N4 Th3 (R3̄m) by r²SCAN, quasi-harmonic to first order, at constant pressure, with the electrons' part, if any => heat capacity at constant pressure at 300 K by r2SCAN 149.1 J/(mol K) [expt.: heat capacity 156 J/(mol K) (298 K)]
MgTi (P4/nmm), (101) surface, 8.2 Å film by PBEsol+DMFT => electronic heat capacity coefficient γ 7.588 mJ/(mol K²)
B2 Fe5 Ga1 Nb2 (P4/mbm) by r2SCAN => energy above hull 174 meV/atom, cohesive energy 5.36 eV/atom, states at Fermi level 0.51 per eV per atom, unenhanced Sommerfeld coefficient 11.9 mJ/(mol K²), density 8.24 g/cm³
As2 Bi1 Mn1 O8 (Imm2) by r2SCAN => energy above hull 169 meV/atom, cohesive energy 4.20 eV/atom, states at Fermi level 0.25 per eV per atom, unenhanced Sommerfeld coefficient 7.0 mJ/(mol K²), density 5.92 g/cm³, formation energy with spin-orbit coupling -1.322 eV/atom
As1 Au1 Ce1 O1 (P4/nmm) by r2SCAN => energy above hull 42 meV/atom, cohesive energy 5.12 eV/atom, states at Fermi level 0.42 per eV per atom, unenhanced Sommerfeld coefficient 4.00 mJ/(mol K²), density 9.99 g/cm³, formation energy with spin-orbit coupling -1.847 eV/atom
Mg3 Sc2 (R3̄m) by r2SCAN => energy above hull 67 meV/atom, cohesive energy 2.61 eV/atom, states at Fermi level 0.66 per eV per atom, unenhanced Sommerfeld coefficient 7.80 mJ/(mol K²), density 2.27 g/cm³
ZrNiPd2 (P4/mmm) by r2SCAN => energy above hull 71 meV/atom, cohesive energy 5.28 eV/atom, states at Fermi level 0.24 per eV per atom, unenhanced Sommerfeld coefficient 2.28 mJ/(mol K²), density 10.04 g/cm³
MgSc2HfO6 (R-3) by PBEsol => lowest optical phonon at the zone centre (negative if imaginary) 134.6 cm⁻¹, mean electronic relative permittivity 4.145, mean linear thermal expansion coefficient at 300 K 6.569 10⁻⁶/K, mean Grüneisen parameter at 300 K 0.822, heat capacity at constant pressure at 300 K 191.0 J/(mol K), entropy at 298.15 K 169.7 J/(mol K)
CO₂-V by r²SCAN, harmonic => ratio of the lowest phonon gap's upper edge to its lower (1 if there is no gap) by r2SCAN 1, zero-point energy by r2SCAN 137.4 meV per atom, vibrational entropy at 298 K by r2SCAN 20.4 J/(mol K)
Ga1 N5 Sr6 (P6₃/mcm) by r2SCAN => isochoric heat capacity (50 K) 71 J/(mol K), isochoric heat capacity (100 K) 157 J/(mol K), isochoric heat capacity (200 K) 234 J/(mol K), isochoric heat capacity (298 K) 263 J/(mol K), isochoric heat capacity (600 K) 289 J/(mol K), isochoric heat capacity (1000 K) 295 J/(mol K)
ZrTi2NiPd3As4 (Pm) by r2SCAN => energy above hull 13 meV/atom, cohesive energy 4.76 eV/atom, states at Fermi level 0.14 per eV per atom, unenhanced Sommerfeld coefficient 3.5 mJ/(mol K²), density 7.84 g/cm³
Pt1 S1 (P4₂/mmc) by PBEsol => mean linear thermal expansion coefficient at 300 K 3.356 10⁻⁶/K, mean Grüneisen parameter at 300 K 0.714, heat capacity at constant pressure at 300 K 43.16 J/(mol K), entropy at 298.15 K 56.32 J/(mol K) [expt.: heat capacity 43.4 J/(mol K) (298.15 K), standard entropy 55.1 J/(mol K) (cooperite, 298.15 K)]
K2FeTeO6 (R-3m) by r²SCAN+U => energy above hull 93 meV/atom, states at Fermi level 0.42 per eV per atom, unenhanced Sommerfeld coefficient 9.9 mJ/(mol K²), density 4.44 g/cm³, formation energy with spin-orbit coupling -1.475 eV/atom
Mn1 Nb1 Ni4 (C2/m) by r2SCAN => energy above hull 109 meV/atom, cohesive energy 4.89 eV/atom, states at Fermi level 0.51 per eV per atom, unenhanced Sommerfeld coefficient 7.20 mJ/(mol K²), density 8.75 g/cm³
As1 Cu1 Pd5 (P4/mmm) by r2SCAN => energy above hull 13 meV/atom, cohesive energy 4.14 eV/atom, states at Fermi level 0.41 per eV per atom, unenhanced Sommerfeld coefficient 6.79 mJ/(mol K²), density 10.47 g/cm³
RbCl (P63/mmc) by PBEsol => lowest optical phonon at the zone centre (negative if imaginary) 64.12 cm⁻¹, mean linear thermal expansion coefficient at 300 K 39.09 10⁻⁶/K, thermal expansion coefficient across the c axis at 300 K 39.00 10⁻⁶/K, thermal expansion coefficient along the c axis at 300 K 39.26 10⁻⁶/K, mean Grüneisen parameter at 300 K 1.625, heat capacity at constant pressure at 300 K 51.78 J/(mol K) [expt.: RbCl (Fm-3m): linear thermal expansion coefficient 38.13 10⁻⁶/K (powder, 293 to 463 K, X-ray diffraction), linear thermal expansion coefficient 36 10⁻⁶/K (293 K), Grüneisen parameter 1.45 (300 K); RbCl (NaCl structure, Fm-3m): linear thermal expansion coefficient 35.3 10⁻⁶/K (283 K, dilatometer); RbCl (rock salt, Fm-3m): heat capacity 51.6 J/(mol K) (298 K)]
Ga1 La3 N1 (Imma) by r²SCAN+rVV10 => energy above hull 0.0 meV/atom, cohesive energy 5.08 eV/atom, states at Fermi level 0.47 per eV per atom, unenhanced Sommerfeld coefficient 5.60 mJ/(mol K²), density 6.48 g/cm³
MnO2 (Fd-3m) by r²SCAN+U => isochoric heat capacity (50 K) 3.3 J/(mol K), isochoric heat capacity (100 K) 12.0 J/(mol K), isochoric heat capacity (200 K) 35.1 J/(mol K), isochoric heat capacity (298 K) 51.0 J/(mol K), isochoric heat capacity (600 K) 67.5 J/(mol K), isochoric heat capacity (1000 K) 72.0 J/(mol K) [expt.: MnO2 (β, P42/mnm): heat capacity 54 J/(mol K) (298 K)]
Dy3 Ga2 Ni6 (Im3̄m) by r2SCAN => energy above hull 0.0 meV/atom, states at Fermi level 0.65 per eV per atom, unenhanced Sommerfeld coefficient 16.9 mJ/(mol K²), density 9.49 g/cm³
As1 Ga1 La1 Ni2 (P4/nmm) by r2SCAN => energy above hull 119 meV/atom, cohesive energy 4.61 eV/atom, states at Fermi level 0.56 per eV per atom, unenhanced Sommerfeld coefficient 6.60 mJ/(mol K²), density 7.84 g/cm³
Cu1 Pd1 Y1 Zn1 (R3m) by r2SCAN => energy above hull 78 meV/atom, cohesive energy 3.91 eV/atom, states at Fermi level 0.51 per eV per atom, unenhanced Sommerfeld coefficient 4.80 mJ/(mol K²), density 7.45 g/cm³
Al1 Bi1 Cd1 S1 (R3m) by PBEsol => lowest optical phonon at the zone centre (negative if imaginary) 37.10 cm⁻¹, mean linear thermal expansion coefficient at 300 K 6.968 10⁻⁶/K, mean Grüneisen parameter at 300 K 0.736, heat capacity at constant pressure at 300 K 93.00 J/(mol K), entropy at 298.15 K 151.44 J/(mol K)
N4 Ta1 V3 (Cmm2) by PBEsol+DMFT => electronic heat capacity coefficient γ 1.736 mJ/(mol K²)
C16 Zr₂Ni, +0.75% uniaxial strain along [110] by PBEsol+DMFT => electronic heat capacity coefficient γ 8.262 mJ/(mol K²) [expt.: unstrained Zr2Ni (CuAl2 type, I4/mcm): Sommerfeld coefficient 14.55 mJ/(mol K²)]
Al2 Ba1 Ni2 (C2/m) by PBEsol+DMFT => electronic heat capacity coefficient γ 8.195 mJ/(mol K²)
Hf5 Mn4 Pt1 (P4/mmm) by r2SCAN => energy above hull 122 meV/atom, cohesive energy 5.29 eV/atom, states at Fermi level 0.77 per eV per atom, unenhanced Sommerfeld coefficient 18.2 mJ/(mol K²), density 12.96 g/cm³, formation energy with spin-orbit coupling -0.255 eV/atom
HfMn6Ga6 (Imm2) by r2SCAN => energy above hull 49 meV/atom, cohesive energy 3.53 eV/atom, states at Fermi level 0.38 per eV per atom, unenhanced Sommerfeld coefficient 11.6 mJ/(mol K²), density 7.90 g/cm³, formation energy with spin-orbit coupling -0.237 eV/atom
spinel Y₂MgS₄ by r2SCAN => vibrational entropy (50 K) 16.1 J/(mol K), vibrational entropy (100 K) 58.1 J/(mol K), vibrational entropy (200 K) 140.7 J/(mol K), vibrational entropy (298 K) 201.6 J/(mol K), vibrational entropy (600 K) 317.1 J/(mol K), vibrational entropy (1000 K) 405.3 J/(mol K)
Mg1 Sc6 Zn5 (Immm) by r2SCAN => energy above hull 12 meV/atom, cohesive energy 3.10 eV/atom, states at Fermi level 0.77 per eV per atom, unenhanced Sommerfeld coefficient 21.7 mJ/(mol K²), density 4.49 g/cm³
MgTiZn2 (Fm-3m), (110) surface, 4.5 Å film by PBEsol+DMFT => electronic heat capacity coefficient γ 14.656 mJ/(mol K²)
Au3 La1 Pt2 (Imm2) by r2SCAN => energy above hull 0.0 meV/atom, cohesive energy 4.97 eV/atom, states at Fermi level 0.18 per eV per atom, unenhanced Sommerfeld coefficient 2.46 mJ/(mol K²), density 15.96 g/cm³, formation energy with spin-orbit coupling -0.688 eV/atom
O7 Pb4 Rb2 (P1̄), element: Rb by r²SCAN, harmonic, at constant volume => harmonic heat capacity at 298 K by r2SCAN 281 J/(mol K)